Calculated properties

According to GGA-PBEsol, Au2Zn in I4/mmm has a cell parameter a of 2.965 Å, a unit-cell parameter c of 10.83 Å, a density ρ of 16.02 g/cm³ and an average distance from each atom to its closest neighbor of 2.688 Å.

According to BEEF-vdW, BaZnF4 in Cmc21 has a cell parameter a of 4.283 Å, a lattice parameter b of 15.022 Å and a unit-cell parameter c of 5.985 Å. Experiment gives BaZnF4 (Cmc21) a = 4.191, b = 14.528, c = 5.837 Å (100 K, diffraction, on the paper's own axes).

According to r²SCAN, WCrO6 in P4/nmm has a cell parameter a of 5.083 Å, a unit-cell parameter c of 8.682 Å, a density ρ of 4.913 g/cm³, an average distance from each atom to its closest neighbor of 1.750 Å, a shortest O nearest-neighbour distance of 1.594 Å and a longest O–neighbour distance in the first coordination sphere of 1.868 Å.

According to r²SCAN, Fe3Co4Ga in P4/mmm has a cell parameter a of 4.014 Å and a unit-cell parameter c of 5.693 Å.

According to r²SCAN, Si4GeSn3 in Pmm2 (at 2 GPa) has a cell parameter a of 4.131 Å, a lattice parameter b of 8.172 Å, a unit-cell parameter c of 5.875 Å, a density ρ of 4.530 g/cm³, an average distance from each atom to its closest neighbor of 2.466 Å and a shortest Ge nearest-neighbour distance of 2.441 Å.

According to GGA-PBEsol, Ti8NbVCo2 in I4/mmm (+3% biaxial strain in the (001) plane) has a cell parameter a of 4.439 Å, a unit-cell parameter c of 18.56 Å, a density ρ of 5.855 g/cm³, an average distance from each atom to its closest neighbor of 2.652 Å, a shortest Co nearest-neighbour distance of 2.601 Å and a longest Co–neighbour distance in the first coordination sphere of 2.629 Å.

According to HSE06, ordered RbMg0.5Cd0.5F3 in Fm-3m has a cell parameter a of 8.510 Å, a density ρ of 4.544 g/cm³, an average distance from each atom to its closest neighbor of 2.233 Å, a shortest Rb nearest-neighbour distance of 3.011 Å and a longest Rb–neighbour distance in the first coordination sphere of 3.011 Å.

According to r²SCAN, calcium ferrite-type CaAl2O4 (-3% biaxial strain in the (001) plane) has a cell parameter a of 8.647 Å, a lattice parameter b of 2.782 Å, a unit-cell parameter c of 10.53 Å, a density ρ of 4.146 g/cm³, an average distance from each atom to its closest neighbor of 1.953 Å and a shortest O nearest-neighbour distance of 1.891 Å. When CaAl2O4 (Pnma) is measured, a = 8.92, b = 2.871, c = 10.316 Å (powder, X-ray diffraction, on the paper's own axes). When unstrained CaAl2O4 (P21/c) is measured, the density is 2.98 g/cm³ (printed as relative density).

At the LAK level, Pd3Pb in Pm-3m shows a cell parameter a of 4.201 Å. In experiments on it, a = 4.01 Å (L1_2 (AuCu3 type)).

At the r²SCAN level, a sheet of SiS2 shows a cell parameter a of 3.288 Å and a separation of the outermost nuclei along the surface normal of 2.622 Å.

According to r²SCAN, LaY5As6 in C2/m (-2% biaxial strain in the (010) plane) has a cell parameter a of 7.070 Å, a lattice parameter b of 12.65 Å, a unit-cell parameter c of 7.071 Å, a density ρ of 5.753 g/cm³, an average distance from each atom to its closest neighbor of 2.876 Å and a shortest As nearest-neighbour distance of 2.828 Å.

At the r²SCAN level, MoCo3Si4 in R3 shows a cell parameter a of 6.376 Å, a unit-cell parameter c of 8.015 Å, a density ρ of 6.798 g/cm³, an average distance from each atom to its closest neighbor of 2.309 Å, a shortest Co nearest-neighbour distance of 2.293 Å and a longest Co–neighbour distance in the first coordination sphere of 2.861 Å.

At the r²SCAN level, LaNiRhSn2 in P4/nmm shows a cell parameter a of 4.453 Å, a unit-cell parameter c of 10.54 Å, a density ρ of 8.549 g/cm³ and an average distance from each atom to its closest neighbor of 2.731 Å.

At the r²SCAN level, chalcopyrite CdGeAs2 shows a cell parameter a of 5.981 Å, a unit-cell parameter c of 11.30 Å, a density ρ of 5.504 g/cm³ and an average distance from each atom to its closest neighbor of 2.496 Å. As measured, it has a = 5.942 Å (chalcopyrite, X-ray diffraction) and a density of 5.6 g/cm³ (chalcopyrite, pycnometric).

At the r²SCAN level, Ti2CuAl in Pmmm shows a cell parameter a of 2.906 Å, a lattice parameter b of 3.868 Å, a unit-cell parameter c of 5.337 Å, a density ρ of 5.156 g/cm³ and an average distance from each atom to its closest neighbor of 2.637 Å.

At the GGA-PBE level, chalcopyrite LiInTe2 in I-42d shows a cell parameter a of 6.552 Å and a unit-cell parameter c of 12.821 Å. In the lab, it shows a = 6.398, c = 12.46 Å.

At the HSE06 level, SrAg2SnS3Se in P1 (-1.5% uniaxial strain along [010]) shows a cell parameter a of 6.404 Å, a lattice parameter b of 6.316 Å, a unit-cell parameter c of 6.423 Å, a density ρ of 4.952 g/cm³, an average distance from each atom to its closest neighbor of 2.525 Å and a shortest Sr nearest-neighbour distance of 3.157 Å.

At the HSE06 level, Zn7Se4S2Te in Cm shows a cell parameter a of 28.73 Å, a lattice parameter b of 4.023 Å, a unit-cell parameter c of 5.672 Å, a density ρ of 4.988 g/cm³, an average distance from each atom to its closest neighbor of 2.417 Å and a β angle of the conventional unit cell of 101.4 °.

According to r²SCAN, HoRh in Pm-3m has a cell parameter a of 3.386 Å. Measurements on it find a = 3.377 Å (CsCl type, 298 K).

At the r²SCAN level, Sc8As3Te3Se in R-3m shows a cell parameter a of 7.865 Å and a unit-cell parameter c of 19.80 Å.

According to GGA-PBEsol, a two-dimensional structure of NpSeO5 has a cell parameter a of 4.235 Å, a lattice parameter b of 9.562 Å, an average distance from each atom to its closest neighbor of 1.732 Å and a separation of the outermost nuclei along the surface normal of 3.241 Å.

At the r²SCAN level, La2AgAuIn2Ga4 in C2 (-0.8% biaxial strain in the (001) plane) shows a cell parameter a of 6.185 Å, a lattice parameter b of 11.25 Å, a unit-cell parameter c of 6.313 Å, a density ρ of 8.248 g/cm³, an average distance from each atom to its closest neighbor of 2.712 Å and a shortest Au nearest-neighbour distance of 2.481 Å.

According to r²SCAN, Zr3IrCoNiAl3 in P-6 (+3.6% biaxial strain in the (0001) plane) has a cell parameter a of 7.257 Å, a unit-cell parameter c of 3.247 Å, a density ρ of 7.450 g/cm³, an average distance from each atom to its closest neighbor of 2.581 Å, a shortest Zr nearest-neighbour distance of 2.676 Å and a longest Zr–neighbour distance in the first coordination sphere of 3.065 Å.

According to r²SCAN, antiperovskite Sr3GeO in Pnma has a cell parameter a of 7.166 Å, a lattice parameter b of 10.12 Å, a unit-cell parameter c of 7.141 Å, a density ρ of 4.507 g/cm³, an average distance from each atom to its closest neighbor of 2.691 Å and a shortest O nearest-neighbour distance of 2.567 Å. In experiments on it, a = 7.133, b = 10.097, c = 7.145 Å (diffraction, on the paper's own axes).